Task: estimate the HSE06 result for a vacant Mg site in majindeite (Mg2Mo3O8) (2b site (1/3, 2/3, 0)).
Answer: (-/2-) thermodynamic transition level above the valence band edge 1.39 eV and (-/2-) thermodynamic transition level below the conduction band edge 1.59 eV

Task: estimate the r2SCAN result for TaPt3 in P21/m.
Answer: resistivity × MFP, worst axis 45.6 ×10⁻¹⁶ Ω m²

Q: What does PBEsol on HSE06 bands + spin-orbit coupling give for ZnTiN2 in I-42d?
A: The spherically averaged electron mobility μn (300 K) is 242.3 cm²/Vs, the ab-plane electron mobility μe at room temperature is 239.6 cm²/Vs, the c-axis electron mobility at room temperature is 247.6 cm²/Vs, the average electron mobility μe parallel to the strain plane at room temperature is 239.6 cm²/Vs, the out-of-plane electron mobility at room temperature under in-plane strain is 247.6 cm²/Vs and the 300 K hole mobility μp, avg. over crystal directions is 74.51 cm²/Vs.

Task: estimate the r2SCAN+rVV10 result for Ca(NH3)(H5BN)2 in P21/c.
Answer: E_exfol 21.4 meV Å⁻², E_exfoliation 20 meV per atom, ionisation energy of the monolayer 5.36 eV, electron affinity of the monolayer 0.61 eV and layer thickness z_max − z_min from atomic coordinates 8.99 Å

Q: What does r2SCAN+D3(BJ)-ATM give for a S-for-O substitution in antiperovskite Sr3GeO in Pnma (1 of 8 replaced)?
A: The calculated maximum gap around the Fermi energy is 0.868 eV and the calculated energy gap between occupied and unoccupied states is 0.868 eV.

Q: What does PBEsol give for monoclinic Bi4Se3 in C2/m?
A: The mean atomic volume is 30 A^3/atom.
Experiment gives Bi4Se3 (R-3m) a volume of 30.08 Å³/atom (diffraction).

Q: What does SevenNet-0 (machine-learned potential) give for hexagonal KSrGeO3F in P-6m2?
A: The ΔHf is -2.2 eV per atom.

Q: What does MEAM (force field) give for D022 VPt3 (under uniaxial strain of -0.75% in the [110] direction)?
A: The lowest q = 0 optical phonon frequency ν_opt (minus sign if imaginary) is 126.6 1/cm.

Q: What does r2SCAN+rVV10 give for rhombohedral Ag2Sc3AsTe4 in R-3m?
A: The mean atomic volume is 27 A^3/atom.

Task: estimate the r2SCAN + spin-orbit coupling result for Ti3AlC2 in P63/mmc (remark: The undoped crystal's own electrons and holes change the coefficient by 10 μV/K or more up to 10²¹ per cm³ at 300 K, up to 10²¹ at 600 K and up to 10²¹ at 900 K, and the second set's often at heavier doping and lower temperature too. Those values hang on the overlap, and on giving electrons and holes the same relaxation time. r2SCAN can close a real gap. HSE06 gives these bands no gap).
Answer: undoped thermopower S at 600 K with relaxation time inversely proportional to the DOS 12 μV K⁻¹ and undoped thermopower S at 900 K with relaxation time inversely proportional to the DOS 15 μV K⁻¹

Task: estimate the r2SCAN+rVV10 result for the BiSe2(10-1)/PbSe(100) interface.
Answer: interface separation energy 0.464 J/m², shortest distance across the interface 2.97 Å and interface dipole potential 0.667 eV

Task: estimate the r2SCAN result for Sc3Au5 in P-62m.
Answer: plasma frequency ωp 3.60 eV, Fermi-surface rms average of vF 4.11 ×10⁵ m/s, product of resistivity and mean free path 17.3 ×10⁻¹⁶ Ω m², minimum plasma frequency 3.19 eV, largest intraband plasma frequency 4.31 eV and resistivity–mean free path product along the best axis 13.8 ×10⁻¹⁶ Ω m²

Q: What does r2SCAN give for orthorhombic AgHg2BS4 in Pmn21?
A: The max. EO coefficient rij is 10.3 pm/V, the maximum n³r is 244 pm/V and the largest electro-optic n³r normalised to the permittivity along the field is 12.8 pm/V.

Q: What does PBEsol give for a Co-for-Rh substitution (4-fold site) in cubic Yb4Rh7Ge6 in Im-3m (1 of 14 replaced)?
A: The DOS within ~0.4 eV of EF is 3.196 states/eV per atom, the spin polarisation near the Fermi level is -22.84 %, the net magnetic moment of the simulation cell (spin only) is 1.979 Bohr magnetons and the maximum local spin moment is 0.227 Bohr magnetons.

Q: What does r2SCAN give for Fe6NiRh in Cmmm?
A: The principal component of the electric field gradient at the nickel site is 1.14 ×10²¹ V/m², the electric field gradient asymmetry η at the nickel nucleus is 0.16, the magnitude of the Ni quadrupole coupling constant is 4.45 MHz, the highest ν_NQR(Ni) is 2.24 MHz, the principal component of the electric field gradient at the rhodium site is 5.73 ×10²¹ V/m² and the electric field gradient asymmetry η at the rhodium nucleus is 0.16.

Task: estimate the HSE06 result for K3O4Br in I4/mmm.
Answer: ΔHf -0.8 eV per atom

Task: estimate the PBEsol result for Si4GeSn3 in Pmm2 (at 1 GPa).
Answer: lowest q = 0 optical phonon frequency ν_opt (minus sign if imaginary) 57.42 1/cm

Q: What does r2SCAN give for tetragonal MgAu2Al in P4/mmm?
A: The electronic density of states N(EF) with SO coupling is 0.24 per eV per atom.

Q: What does r2SCAN+rVV10 give for the (001) surface of Ba3GeO in I4/mcm (ending in half a plane of Ba2O over BaGe)?
A: The directionally averaged tensile surface stress is 0.5 N/m.

Q: What does r2SCAN+rVV10 shifted to the HSE06 gap give for monoclinic C18H14N4S3 in C2/c?
A: The n (E ∥ a, λ = 589 nm) is 1.62, the refractive index for 589 nm light polarised parallel to the b-axis is 2.42 and the n(589 nm, E ⊥ ab) is 2.58.

Q: What does PET-OMat-S (machine-learned potential) give for rhombohedral Al2AsSb in R3m?
A: The lowest q = 0 optical phonon frequency ν_opt (minus sign if imaginary) is 42.87 1/cm, the lattice thermal conductivity at room temperature, averaged over x, y and z is 25.21 W/m·K, the basal-plane (⊥ c) lattice thermal conductivity at room temperature is 29.06 W/m·K and the average κL at room temperature (isotopically pure) is 25.48 W/m·K.

Task: estimate the r2SCAN result for rhombohedral Ba3SrRhO6 in R-3c (T = 600 K).
Answer: lattice thermal conductivity κL 2.0 W/m·K, lattice thermal conductivity κ_pure of isotopically pure material 2.0 W/m·K, lattice thermal conductivity at a grain size of 100 nm 1.7 W/m·K, lattice thermal diffusivity 0.83 mm²/s, isochoric heat capacity Cv 2.39 MJ/(m³ K) and mode-heat-capacity-weighted average anharmonic linewidth as a percentage of frequency 5.7

Q: What does r2SCAN give for Mg3AuGa3Ge2 in P-62m?
A: The Au 5d partial density of states at the Fermi level per eV per Au atom is 0.098, the Ga 4s partial density of states at the Fermi level per eV per Ga atom is 0.14, the Ga 4p partial density of states at the Fermi level per eV per Ga atom is 0.19, the Ge 4s partial density of states at the Fermi level per eV per Ge atom is 0.033 and the Ge 4p partial density of states at the Fermi level per eV per Ge atom is 0.25.

Task: estimate the LDA result for tetragonal AgGa4AlTe8 in P-42m.
Answer: lowest q = 0 optical phonon frequency ν_opt (minus sign if imaginary) 34.48 1/cm

Task: estimate the LDA result for CsLiMgS2 in I-4m2.
Answer: mean atomic volume 23 A^3/atom

Q: What does r2SCAN+rVV10 give for monoclinic TlZnSnCl5 in C2/c?
A: The average Bader charge of Tl is 0.79 e, the average Bader charge of Zn is 1.18 e, the average Bader charge of Sn is 1.37 e and the average Bader charge of Cl is -0.67 e.

Task: estimate the GW (G₀W₀@r2SCAN) result for La3Zn3Ge2SbO14 in P321.
Answer: calculated minimum direct band gap 5.51 eV, QP weight at the VBM 0.78, quasiparticle weight at the conduction band minimum 0.84, calculated band gap including spin-orbit coupling 5.44 eV and calculated lowest direct bandgap including spin-orbit interaction 5.51 eV

Task: estimate the r2SCAN + spin-orbit coupling result for electrons in CdP2 in I4122 (remark: The undoped crystal's own electrons and holes change the coefficient by 10 μV/K or more up to 10¹⁸ per cm³ at 900 K, and the second set's often at heavier doping and lower temperature too. Those values hang on the gap, and on giving electrons and holes the same relaxation time. r2SCAN usually makes a gap too narrow. HSE06 gives these bands a gap of 1.36 eV).
Answer: peak thermoelectric power factor per relaxation time at 600 K for a thermopower magnitude of 100 μV/K or more 14 ×10¹⁰ W/(m K² s) and peak thermoelectric power factor per relaxation time at 900 K for a thermopower magnitude of 100 μV/K or more 31 ×10¹⁰ W/(m K² s)

Task: estimate the r2SCAN+rVV10 result for monoclinic Pt2Bi3Te in P21.
Answer: minimum Pt–Te interatomic distance 2.73 Å and minimum Pt–Bi interatomic distance 2.77 Å

Task: estimate the r2SCAN result for trigonal LiMgAlF6 in P321.
Answer: minimum Al–F interatomic distance 1.81 Å, minimum Li–F interatomic distance 1.93 Å and minimum Mg–F interatomic distance 1.97 Å

Task: estimate the r2SCAN result for tetragonal Ho2Pd2Pb in P4/mbm.
Answer: real part of the relative permittivity at 633 nm -0.26 and imaginary part of the relative permittivity at 633 nm 18

Q: What does r2SCAN + spin-orbit coupling give for p-type carriers in CuAu-I GaAlAs2?
A: The Seebeck coefficient at 600 K and a carrier concentration of 1e+18 cm⁻³ is 587 μV K⁻¹, the Seebeck coefficient at 600 K and a carrier concentration of 1e+19 cm⁻³ is 391 μV K⁻¹, the Seebeck coefficient at 600 K and a carrier concentration of 1e+20 cm⁻³ is 210 μV K⁻¹ and the Seebeck coefficient at 600 K and a carrier concentration of 1e+21 cm⁻³ is 86 μV K⁻¹.